First-principles data

[PBEsol] tetragonal SnHgAg2Te4 (No. 121): volume = 32.9 Å³ per atom
[r2SCAN] γ''-Ni3Nb (No. 139), biaxial ε_∥ = -1.5%, (001) plane: volume = 11.9 Å³ per atom [measured: unstrained Ni3Nb (I4/mmm): volume 12.14 Å³/atom (diffraction)]
[r²SCAN+SOC] Mg2Sc2Au2AgZn (P-4m2): volume = 18.1 Å³ per atom
[r2SCAN] rhombohedral Al2GaAg2LiO6 (No. 166): volume = 10.3 Å³ per atom
[PET-OMAD-S (machine-learned potential)] tetragonal Nb3Ti (No. 123): volume = 17.2 Å³ per atom
[r2SCAN] TiCu2P2 (P63/mmc): volume = 14.3 Å³ per atom
[LAK] Rb5NaS2Te (P4/mmm): volume = 50.0 Å³ per atom
[r²SCAN+SOC] orthorhombic Pt2Nb (No. 71): volume = 15.8 Å³ per atom [measured: volume 15.60 Å³/atom (diffraction)]
[r2SCAN] Ho2Ge2O7 (Fd-3m): volume = 10.9 Å³ per atom
[r2SCAN] monoclinic Ru2SrTe5 (No. 15): volume = 27.5 Å³ per atom
[SevenNet-l3i5 (machine-learned potential)] Ba2Au2Sn (C2/m): volume = 32.2 Å³ per atom
[r²SCAN+SOC] Pd5PtCu2 (I4/mmm): volume = 14.2 Å³ per atom
[r2SCAN] orthorhombic Sn5Y (No. 59): volume = 26.4 Å³ per atom
[r2SCAN] cubic WTaK2O6 (No. 225): volume = 12.4 Å³ per atom
[r²SCAN+rVV10] tetragonal BeLi2Br4 (No. 121): volume = 25.3 Å³ per atom
[revTPSS] cubic nickel(II) oxide, biaxial ε_∥ = -0.8%, (001) plane (remark: not the ground state): volume = 9.1 Å³ per atom [measured: unstrained NiO (Fm-3m): volume 9.11 Å³/atom (diffraction)]
[PET-OMat-S (machine-learned potential)] hexagonal Nb2TaN3 (No. 190): volume = 11.7 Å³ per atom
[r2SCAN] orthorhombic CoLa2N3 (No. 71): volume = 14.8 Å³ per atom
[r2SCAN] orthorhombic Au6CaSr5 (No. 71): volume = 26.9 Å³ per atom
[LAK] orthorhombic caesium sulfate (Cs2SO4) (No. 62): volume = 20.1 Å³ per atom [measured: volume 20.00 Å³/atom (diffraction)]
[PET-OMAD-S (machine-learned potential)] orthorhombic Mg2AsN3 (No. 36): volume = 12.2 Å³ per atom
[r²SCAN+D3(BJ)] orthorhombic Cs3H2F (No. 71): volume = 29.6 Å³ per atom
[r2SCAN] orthorhombic SnIn2Pd3Sc3 (No. 38): volume = 19.3 Å³ per atom
[PET-MAD-S 1.6 (machine-learned potential)] rhombohedral Cd3MgS2Se2 (No. 160): volume = 20.9 Å³ per atom
[PET-MAD-S 1.6 (machine-learned potential)] trigonal AlIn3Sc2N6 (No. 156): volume = 11.4 Å³ per atom
[r2SCAN] tetragonal Ir2CoMn (No. 123): volume = 13.3 Å³ per atom
[PET-MAD-S 1.6+D3(BJ) (machine-learned potential)] orthorhombic MgRb2CsBr5 (No. 71), biaxial ε_∥ = -0.75%, (100) plane: volume = 35.9 Å³ per atom
[r2SCAN] Cu8Sn3 (C2/m): volume = 14.4 Å³ per atom
[PET-MAD-S 1.6 (machine-learned potential)] orthorhombic Au3AsS4 (No. 31): volume = 24.8 Å³ per atom
[r²SCAN+rVV10] Na5USe5 (C2/m): volume = 27.2 Å³ per atom
[MACE-MPA-0 (machine-learned potential)] triclinic MnLiPO5 (No. 2): volume = 10.5 Å³ per atom
[r²SCAN+rVV10] KAg (R-3m): volume = 40.7 Å³ per atom